1. cubic InN, at 10 GPa: B3LYP atomic volume 15.0 Å³/atom [observed: InN (P63mc) at ambient pressure: volume = 15.39 Å³/atom (diffraction)]
2. Pb3Sn2SeTe4 in I4mm, -1.2% uniaxial strain along [100]: DFT-LDA atomic volume 30.4 Å³/atom
3. α-CdSO₄ in Pmn2₁: vdW-DF3-opt2 atomic volume 12.2 Å³/atom [observed: volume = 12.12 Å³/atom (diffraction)]
4. ZrTiCu₂Ge₄ in P4mm: r2SCAN meta-GGA atomic volume 15.7 Å³/atom
5. In2Al5P5Sb2 in R3m: HSE06 hybrid DFT atomic volume 24.3 Å³/atom
6. Mg7NiMn6O14 in R-3: HSE06 hybrid DFT atomic volume 9.9 Å³/atom
7. ZrPd₂O₆ in P3̄1m, +1% uniaxial strain along [1-100]: r2SCAN meta-GGA atomic volume 11.3 Å³/atom
8. Mg₂CdZn₂O₅ in R3̄m: r2SCAN meta-GGA atomic volume 10.2 Å³/atom